Computed values

Y<sub>9</sub>Bi<sub>2</sub>Te<sub>8</sub> [R-3m, #166] / r2SCAN+rVV10 / atomic volume 30.9 Å³/atom
Zn2GaAl [C2/m] / DFT (r2SCAN) / atomic volume 15.5 Å³/atom
orthorhombic elemental iodine / HSE06+D3 / atomic volume 38.9 Å³/atom; vs measured: volume = 42.63 Å³/atom (diffraction)
Fe<sub>2</sub>AgAl<sub>3</sub> [P4/mmm, #123] / MACE-MPA-0 (machine-learned potential) / atomic volume 13.1 Å³/atom
TiAl<sub>7</sub> [Fm-3m, #225], +1% biaxial strain in the (001) plane / EAM (force field) / atomic volume 16.7 Å³/atom
CaCu<sub>2</sub>O<sub>3</sub> [Cmmm, #65] / r2SCAN+U / atomic volume 11.9 Å³/atom
Li<sub>2</sub>Ta<sub>2</sub>SeS<sub>3</sub> [P3m1, #156] / DFT (r2SCAN) / atomic volume 16.2 Å³/atom
AgTi<sub>3</sub>Se<sub>6</sub> [R-3, #148] / DFT (r2SCAN) / atomic volume 22.3 Å³/atom
Mn<sub>5</sub>Rh [Amm2, #38] / DFT (r2SCAN) / atomic volume 11.0 Å³/atom
In3Al2P3As2 [Imm2], +2% biaxial strain in the (001) plane / optB86b-vdW / atomic volume 25.2 Å³/atom
Au2InSnSb2 [R3m] / rev-vdW-DF2 / atomic volume 26.5 Å³/atom
Tl<sub>3</sub>Cd<sub>2</sub>NpSe<sub>6</sub> [C2/m, #12] / r2SCAN+rVV10 / atomic volume 27.0 Å³/atom
PbCm<sub>2</sub>Br<sub>2</sub> [P-3m1, #164] / r2SCAN+rVV10 / atomic volume 33.0 Å³/atom
marcasite-type RuP2 [Pnnm] / r2SCAN0 / atomic volume 14.2 Å³/atom; vs measured: volume = 14.42 Å³/atom (diffraction)
C<sub>20</sub>H<sub>12</sub>Cl<sub>2</sub>N<sub>4</sub>O<sub>4</sub> [Cc, #9] / SevenNet-l3i5+D3(BJ) (machine-learned potential) / atomic volume 10.4 Å³/atom
Y4N3 [I4/mmm] / DFT (r2SCAN) / atomic volume 17.0 Å³/atom
SrScAsO [Pmc21] / DFT (r2SCAN) / atomic volume 24.8 Å³/atom
Ba<sub>3</sub>NiO<sub>4</sub> [R-3c, #167], +1% uniaxial strain along [0001] / PET-OMat-S (machine-learned potential) / atomic volume 19.3 Å³/atom
Zr<sub>4</sub>PtGa [I422, #97] / PET-OMAD-S (machine-learned potential) / atomic volume 19.6 Å³/atom
TiPt<sub>4</sub>Cu [F-43m, #216] / DFT-LDA / atomic volume 15.6 Å³/atom
(H<sub>3</sub>O)HgF<sub>3</sub> [R-3, #148] / r2SCAN+rVV10 / atomic volume 10.1 Å³/atom
Fe<sub>3</sub>CuSb<sub>4</sub>Te<sub>4</sub> [Pm, #6] / SevenNet-0 (machine-learned potential) (remark: not the ground state; doubtful: it relaxed to a cell whose proportions differ from the given one's by over 8%) / atomic volume 30.7 Å³/atom
TaNb<sub>2</sub>TiC<sub>4</sub> [P3m1, #156] / DFT (r2SCAN) / atomic volume 12.7 Å³/atom
Sc<sub>x</sub>In<sub>1−x</sub>N (x = 0.754) [Fm-3m, #225], statistically disordered mixed crystal / DFT (r2SCAN) / atomic volume 11.7 Å³/atom
VAu [P4/mmm, #123] / SevenNet-l3i5 (machine-learned potential) / atomic volume 15.8 Å³/atom
HfRh<sub>6</sub>As<sub>4</sub> [P-6m2, #187] / DFT (r2SCAN) / atomic volume 15.3 Å³/atom
Mg<sub>3</sub>MnO<sub>4</sub> [R-3m, #166] / r2SCAN+U / atomic volume 9.7 Å³/atom
Sc<sub>6</sub>TaO<sub>12</sub> [R-3, #148] / DFT (PBEsol) / atomic volume 11.3 Å³/atom
cubic rhodium monosilicide [P2<sub>1</sub>3, #198] / DFT (r2SCAN) / atomic volume 12.8 Å³/atom; vs measured: RhSi (P21/c): volume = 13.04 Å³/atom (diffraction)
W5V2 [I4/mmm] / DFT (PBEsol) / atomic volume 15.0 Å³/atom
Fe<sub>3</sub>Pd<sub>3</sub>Mn<sub>2</sub> [Pmmm, #47] / DFT (PBEsol) (remark: not the ground state) / atomic volume 13.3 Å³/atom
MoCrFe [Imma, #74] / DFT (r2SCAN) / atomic volume 12.7 Å³/atom